* perovskite NdMnO3: r2SCAN+U (remark: 4f levels left out; 4f moments left out) band gap pressure coefficient -57.9 meV/GPa, theoretical change in band gap per unit volumetric strain 8.50 eV, theoretical hydrostatic deformation potential of the lowest direct gap (dE/d ln V) 8.09 eV, logarithmic volume derivative of the magnetic moment 0.15, bulk modulus 147 GPa
* beta-CsBiS2 (No. 14): r2SCAN+rVV10 band gap pressure coefficient 22.4 meV/GPa, theoretical change in band gap per unit volumetric strain -0.46 eV, theoretical hydrostatic deformation potential of the lowest direct gap (dE/d ln V) -1.23 eV, bulk modulus 20.6 GPa
* Ga1 Se2 (No. 1): r2SCAN+rVV10 band gap pressure coefficient 63.4 meV/GPa, theoretical change in band gap per unit volumetric strain -1.46 eV, theoretical hydrostatic deformation potential of the lowest direct gap (dE/d ln V) -1.67 eV, bulk modulus 23.0 GPa
* Hf1 La2 O5 (No. 15): DFT (r2SCAN) band gap pressure coefficient 9.3 meV/GPa, theoretical change in band gap per unit volumetric strain -1.35 eV, theoretical hydrostatic deformation potential of the lowest direct gap (dE/d ln V) -1.05 eV, bulk modulus 145 GPa
* Ag3 P1 Te4 (No. 31): r2SCAN+rVV10 band gap pressure coefficient 40.5 meV/GPa, theoretical change in band gap per unit volumetric strain -1.66 eV, theoretical hydrostatic deformation potential of the lowest direct gap (dE/d ln V) -1.66 eV, bulk modulus 41.0 GPa
* In1 Te1 (No. 166): r2SCAN+rVV10 band gap pressure coefficient -146 meV/GPa, theoretical change in band gap per unit volumetric strain 3.16 eV, theoretical hydrostatic deformation potential of the lowest direct gap (dE/d ln V) -0.85 eV, bulk modulus 21.7 GPa; vs experiment: In1 Te1 (I4/mcm): bulk modulus 28.7 GPa (high-pressure diffraction)
* Li6 N4 Os1 (No. 137): DFT (r2SCAN) band gap pressure coefficient -4.3 meV/GPa, theoretical change in band gap per unit volumetric strain 0.37 eV, theoretical hydrostatic deformation potential of the lowest direct gap (dE/d ln V) 0.39 eV, logarithmic volume derivative of the magnetic moment 0.05, bulk modulus 86.9 GPa
* beta-GeS2 (P21/c): r2SCAN+rVV10 band gap pressure coefficient 25.3 meV/GPa, theoretical change in band gap per unit volumetric strain -0.32 eV, theoretical hydrostatic deformation potential of the lowest direct gap (dE/d ln V) -0.26 eV, bulk modulus 12.7 GPa; vs experiment: GeS2 (amorphous): bulk modulus 13.5 GPa
* Nb1 O4 Rh1 (No. 13): DFT (r2SCAN) band gap pressure coefficient 6.1 meV/GPa, theoretical change in band gap per unit volumetric strain -1.34 eV, theoretical hydrostatic deformation potential of the lowest direct gap (dE/d ln V) -1.67 eV, bulk modulus 219 GPa
* Ag2 Al2 Ge1 O6 (No. 12): DFT (r2SCAN) band gap pressure coefficient 21.8 meV/GPa, theoretical change in band gap per unit volumetric strain -2.97 eV, theoretical hydrostatic deformation potential of the lowest direct gap (dE/d ln V) -2.52 eV, bulk modulus 136 GPa
* O7 Si2 Sr1 Zr1 (No. 5): DFT (r2SCAN) band gap pressure coefficient 46.5 meV/GPa, theoretical change in band gap per unit volumetric strain -6.32 eV, theoretical hydrostatic deformation potential of the lowest direct gap (dE/d ln V) -5.88 eV, bulk modulus 136 GPa
* BaAuF4 (I4/mcm): DFT (r2SCAN) band gap pressure coefficient 2.3 meV/GPa, theoretical change in band gap per unit volumetric strain -0.13 eV, theoretical hydrostatic deformation potential of the lowest direct gap (dE/d ln V) -0.18 eV, logarithmic volume derivative of the magnetic moment 0.06, bulk modulus 56.7 GPa
* F6 Ga1 Li1 Pd1 (No. 163): DFT (r2SCAN) band gap pressure coefficient 7.2 meV/GPa, theoretical change in band gap per unit volumetric strain -0.62 eV, theoretical hydrostatic deformation potential of the lowest direct gap (dE/d ln V) -0.55 eV, logarithmic volume derivative of the magnetic moment -0.01, bulk modulus 85.7 GPa
* Cu2 Ge1 S1 Se2 (No. 36): DFT (r2SCAN) band gap pressure coefficient 43.9 meV/GPa, theoretical change in band gap per unit volumetric strain -3.12 eV, theoretical hydrostatic deformation potential of the lowest direct gap (dE/d ln V) -3.12 eV, bulk modulus 71.0 GPa
* F6 Rb2 Ti1 (No. 186): DFT (r2SCAN) band gap pressure coefficient 9.1 meV/GPa, theoretical change in band gap per unit volumetric strain -0.22 eV, theoretical hydrostatic deformation potential of the lowest direct gap (dE/d ln V) -0.22 eV, bulk modulus 24.6 GPa
* Cl4 Fe1 Mn1 (No. 12): r2SCAN+U+rVV10 band gap pressure coefficient -51.4 meV/GPa, theoretical change in band gap per unit volumetric strain 1.11 eV, theoretical hydrostatic deformation potential of the lowest direct gap (dE/d ln V) 0.96 eV, logarithmic volume derivative of the magnetic moment 0.01, bulk modulus 21.5 GPa
* LiAlCr4Te8 (F-43m): r2SCAN+rVV10 band gap pressure coefficient -37.0 meV/GPa, theoretical change in band gap per unit volumetric strain 1.89 eV, theoretical hydrostatic deformation potential of the lowest direct gap (dE/d ln V) 2.27 eV, logarithmic volume derivative of the magnetic moment 0.60, bulk modulus 51.1 GPa
* Fe1 Ga2 Ge1 O6 (No. 15): r2SCAN+U band gap pressure coefficient 16.9 meV/GPa, theoretical change in band gap per unit volumetric strain -3.10 eV, theoretical hydrostatic deformation potential of the lowest direct gap (dE/d ln V) -3.15 eV, logarithmic volume derivative of the magnetic moment 0.01, bulk modulus 184 GPa
* fluor-buergerite (NaFe3Al6Si6O21(BO3)3F): r2SCAN+U band gap pressure coefficient 9.1 meV/GPa, theoretical change in band gap per unit volumetric strain -1.10 eV, theoretical hydrostatic deformation potential of the lowest direct gap (dE/d ln V) -1.27 eV, logarithmic volume derivative of the magnetic moment 0.03, bulk modulus 122 GPa
* As1 O6 Sb1 Zn1 (No. 163): DFT (r2SCAN) band gap pressure coefficient 42.3 meV/GPa, theoretical change in band gap per unit volumetric strain -6.08 eV, theoretical hydrostatic deformation potential of the lowest direct gap (dE/d ln V) -6.28 eV, bulk modulus 144 GPa
* K2NiF4-type Cs2CdCl4 (I4/mmm): r2SCAN+rVV10 band gap pressure coefficient 10.6 meV/GPa, theoretical change in band gap per unit volumetric strain -0.25 eV, theoretical hydrostatic deformation potential of the lowest direct gap (dE/d ln V) -2.52 eV, bulk modulus 23.6 GPa
* rock-salt ZnO (No. 225): DFT (r2SCAN) band gap pressure coefficient 25.5 meV/GPa, theoretical change in band gap per unit volumetric strain -4.92 eV, theoretical hydrostatic deformation potential of the lowest direct gap (dE/d ln V) -8.97 eV, bulk modulus 193 GPa; vs experiment: bulk modulus 191 GPa (powder, 300 K, X-ray P-V-T Birch-Murnaghan fit); ZnO (P63mc): pressure slope of the gap 23.5 meV/GPa
* KBO2 (R-3c): DFT (r2SCAN) band gap pressure coefficient 130 meV/GPa, theoretical change in band gap per unit volumetric strain -4.31 eV, theoretical hydrostatic deformation potential of the lowest direct gap (dE/d ln V) -4.31 eV, bulk modulus 33.3 GPa
* Mg1 O12 V5 (No. 1): r2SCAN+U band gap pressure coefficient -2.0 meV/GPa, theoretical change in band gap per unit volumetric strain 0.14 eV, theoretical hydrostatic deformation potential of the lowest direct gap (dE/d ln V) -0.35 eV, logarithmic volume derivative of the magnetic moment 0.11, bulk modulus 69.1 GPa
* Ca2 Fe1 O6 Ta1 (No. 11): r2SCAN+U band gap pressure coefficient -1.2 meV/GPa, theoretical change in band gap per unit volumetric strain 0.22 eV, theoretical hydrostatic deformation potential of the lowest direct gap (dE/d ln V) -0.11 eV, logarithmic volume derivative of the magnetic moment 0.05, bulk modulus 173 GPa
* Cs2SiH5F (I4mm): DFT (r2SCAN) band gap pressure coefficient 168 meV/GPa, theoretical change in band gap per unit volumetric strain -2.93 eV, theoretical hydrostatic deformation potential of the lowest direct gap (dE/d ln V) -3.68 eV, bulk modulus 17.4 GPa
* Ga1 Pt2 Sb1 Zr2 (No. 122): DFT (r2SCAN) band gap pressure coefficient 11.7 meV/GPa, theoretical change in band gap per unit volumetric strain -1.71 eV, theoretical hydrostatic deformation potential of the lowest direct gap (dE/d ln V) -1.71 eV, bulk modulus 146 GPa
* H10 Mg3 Na4 (No. 139): DFT (r2SCAN) band gap pressure coefficient 16.9 meV/GPa, theoretical change in band gap per unit volumetric strain -0.61 eV, theoretical hydrostatic deformation potential of the lowest direct gap (dE/d ln V) -0.97 eV, bulk modulus 36.2 GPa
* Mg1 Se2 Zn1 (No. 31): r2SCAN+rVV10 band gap pressure coefficient 74.4 meV/GPa, theoretical change in band gap per unit volumetric strain -4.35 eV, theoretical hydrostatic deformation potential of the lowest direct gap (dE/d ln V) -4.35 eV, bulk modulus 58.5 GPa
* La4FeOS6 (Cm): DFT (r2SCAN) band gap pressure coefficient -22.5 meV/GPa, theoretical change in band gap per unit volumetric strain 1.56 eV, theoretical hydrostatic deformation potential of the lowest direct gap (dE/d ln V) 1.53 eV, logarithmic volume derivative of the magnetic moment 0.12, bulk modulus 69.3 GPa
* Ba1 Cr3 La3 O12 Ti1 (No. 47): r2SCAN+U band gap pressure coefficient -6.5 meV/GPa, theoretical change in band gap per unit volumetric strain 1.26 eV, logarithmic volume derivative of the magnetic moment 0.23, bulk modulus 194 GPa
* C4H14MgN2O10P2 (No. 4): r2SCAN+rVV10 band gap pressure coefficient -12.0 meV/GPa, theoretical change in band gap per unit volumetric strain 0.39 eV, theoretical hydrostatic deformation potential of the lowest direct gap (dE/d ln V) 0.39 eV, bulk modulus 32.4 GPa